Simulation summary

MgCdHg2Se4 in I-42m, +1.6% uniaxial strain along [100], other dimensions held | evGW0@r²SCAN | calculated smallest valence-to-conduction band gap at the same k-point: 0.924 eV
Ga3N2As in R3, at 3 GPa | r2SCAN (remark: doubtful: the gap is so narrow that the bands may be crossed or inverted) | calculated smallest valence-to-conduction band gap at the same k-point: 0.054 eV
C6H6BrNO in P21 | HSE06+D3(BJ) | calculated smallest valence-to-conduction band gap at the same k-point: 4.861 eV
MgPbSSe in P-6m2, (11-20) facet, 10.0 Å film | HISS | calculated smallest valence-to-conduction band gap at the same k-point: 1.895 eV
Mg2CdZnS4 in R3m | LDA | calculated smallest valence-to-conduction band gap at the same k-point: 1.118 eV
zinc-blende boron phosphide, -2% biaxial strain in the (110) plane | LDA | calculated smallest valence-to-conduction band gap at the same k-point: 3.184 eV [measured: BP (F-43m): smallest direct gap = 4.25 eV (film, photo- and electroreflectance)]
α-magnesium hydride | LDA | calculated smallest valence-to-conduction band gap at the same k-point: 4.375 eV
BeCd2ZnSe4 in R3m, on the lattice of BeCd2ZnS4 | LAK | calculated smallest valence-to-conduction band gap at the same k-point: 2.207 eV